Calculated properties

Task: estimate the r2SCAN result for Ni2PtCu2Ga2 in C2/m.
Answer: shear modulus of elasticity 56.5 GPa, Young modulus 153 GPa, transverse contraction ratio 0.36, density ρ 11 g/cm^3, B 177 GPa and A_U 1.1

Q: What does r2SCAN give for neodymium heptatantalate in P-6c2 (at 300 K)?
A: The median v_g (heat carriers) is 2.9 km/s.

Task: estimate the r2SCAN result for a (1 0 3)-oriented LiCuIn4 surface in I4/mcm.
Answer: γ_surf 0.55 J m-2

In experiments on CuWO4 (P-1), the volume is 11.02 Å³/atom (diffraction).
Q: What does HSE06 give for triclinic copper tungstate in P-1?
A: The mean atomic volume is 11.4 A^3/atom.

Q: What does r2SCAN+rVV10 give for C2H6BF4N5 in P-1?
A: The mean atomic volume is 8.9 A^3/atom.

Q: What does r2SCAN give for Mg4In5Bi2 in P-1?
A: The bismuth 6p occupation number per atom is 3.6 and the centroid of the occupied Bi 6p PDOS (E_F = 0) is -2.56 eV.

Q: What does r2SCAN+rVV10 give for ZrTiCu in P4/nmm?
A: The mean atomic volume is 17.0 A^3/atom.

Q: What does r2SCAN give for Ti6MnGa2 in P-62m?
A: The mean atomic volume is 16.2 A^3/atom.

Task: estimate the r2SCAN with HSE06 band edges result for a selenium-site vacancy (V_Se) in defect chalcopyrite zinc aluminum selenide.
Answer: emission FWHM at 300 K for electron capture in charge state +2 0.54 eV

Task: estimate the OFR2 result for LaNiZnGe in R3m.
Answer: mean atomic volume 19.2 A^3/atom

Task: estimate the r2SCAN+rVV10 result for SrIn6 in P4/nbm.
Answer: mean atomic volume 27.7 A^3/atom

Task: estimate the r2SCAN result for Sr2Zn7In in P-4m2.
Answer: DOS at the Fermi level 0.44 per eV per atom

Q: What does r2SCAN give for SrCa8Pd6 in R-3?
A: The Im ε_inter at ħω = 0.5 eV is 34, the Im ε_inter at ħω = 0.75 eV is 41, the Im ε_inter at ħω = 1 eV is 51, the Im ε_inter at ħω = 1.25 eV is 30, the Im ε_inter at ħω = 1.5 eV is 16 and the Im ε_inter at ħω = 2 eV is 8.9.

Q: What does r2SCAN+rVV10 give for CdHF in Fmmm?
A: The formation energy from the elements is -1.18 eV/atom.

Task: estimate the PBEsol result for Sc2Al3 in P4/m.
Answer: lowest q = 0 optical phonon frequency ν_opt (minus sign if imaginary) 157.1 cm-1, basal-plane ρ_e-ph at 300 K 45.77 micro-ohm cm, e-ph resistivity at 300 K (I ∥ c) 37.76 micro-ohm cm, EPC constant λ 0.263 and electron mean free path at 300 K 5.932 nm

Q: What does r2SCAN give for MgFeRh2 in Fm-3m?
A: The Fe–Rh nearest-neighbor distance is 2.62 Å and the Mg–Rh nearest-neighbor distance is 2.62 Å.

Task: estimate the PET-MAD-S 1.6 (machine-learned potential) result for Ag3AuTeSe in R3.
Answer: lowest q = 0 optical phonon frequency ν_opt (minus sign if imaginary) 43.30 cm-1

Task: estimate the the study of adsorption in HSE06 (starting from r2SCAN's structures) result for a (0001)-oriented Nb16CuGe4C8Se8 surface in R3m.
Answer: oxygen adsorption energy calculated with the HSE06 hybrid functional 2.82 eV

Measurements on Cu3AsSe4 (I-42m) find a band gap of 0.88 eV (298 K).
Task: estimate the HSE06 result for Cu3AsSe4 in Pmm2.
Answer: theoretical band gap 0.00 eV

Q: What does HSE06 + SOC give for electrons in the conduction band of Mg(NO3)2·2H2O in P21/c?
A: The Seebeck coefficient at 900 K and a carrier concentration of 1e+18 cm⁻³ is -795 μV K⁻¹, the Seebeck coefficient at 900 K and a carrier concentration of 1e+19 cm⁻³ is -596 μV K⁻¹, the Seebeck coefficient at 900 K and a carrier concentration of 1e+20 cm⁻³ is -398 μV K⁻¹ and the Seebeck coefficient at 900 K and a carrier concentration of 1e+21 cm⁻³ is -200 μV K⁻¹.

Task: estimate the PBEsol result for Zn2Pb2SeS3 in Pm.
Answer: formation energy from the elements -0.59 eV/atom

Task: estimate the r2SCAN+rVV10 result for a-(In2O3)0.379(SnO2)0.621 (remark: a learned potential made the glass; this method failed its lab check; its conductivities tend to be low).
Answer: thermal conductivity at 600 K from Allen-Feldman theory 0.899 W/(m K)

Task: estimate the r2SCAN result for La2Rh4SbAs3 in P-4m2.
Answer: DOS at the Fermi level 0.53 per eV per atom

Q: What does r2SCAN give for Cs2AgBiCl6 double perovskite in Fm-3m?
A: The magnetization M is 0.00 Bohr magnetons per atom.

Task: estimate the r2SCAN result for Nd3FeGaSe7 in P63.
Answer: electron band mass 5.60 m0

Task: estimate the r2SCAN result for BaSrCuGe2Si in Fmmm.
Answer: elastic modulus c44 32.6 GPa, elastic modulus c55 56.4 GPa and elastic modulus c66 38.4 GPa

Q: What does r2SCAN give for Ca2Cu3Ge in P63/mmc?
A: The Im ε_inter at ħω = 0.5 eV is 33, the Im ε_inter at ħω = 0.75 eV is 30, the Im ε_inter at ħω = 1 eV is 53, the Im ε_inter at ħω = 1.25 eV is 25, the Im ε_inter at ħω = 1.5 eV is 26 and the Im ε_inter at ħω = 2 eV is 14.

In experiments on TiH2 (Fm-3m), the volume is 7.25 Å³/atom (diffraction).
Task: estimate the PBEsol result for delta-TiH2 in Fm-3m.
Answer: mean atomic volume 7.0 A^3/atom

Q: What does r2SCAN give for Na5CuAs2 in P63/mmc?
A: The formation energy from the elements is -0.49 eV/atom.

Task: estimate the r2SCAN+rVV10 with HSE06 band edges result for LiPd (0001) (P-6m2) deposited on potassium peroxide (111) (Cmce), lattice match 2 (remark: this method failed a lab check: a barrier's change between two metals on one substrate).
Answer: barrier height Φ_Bn 3.32 eV and barrier height Φ_Bp 0.915 eV

Task: estimate the anisotropic Eliashberg theory in PBEsol result for Ra3ThHg4 in P4/mmm.
Answer: T_c obtained by solving the anisotropic Eliashberg equations 0.4 K

Q: What does r2SCAN give for FeNi3Ga2 in P-3m1?
A: The largest local spin moment inside an integration sphere is 3.07 μB.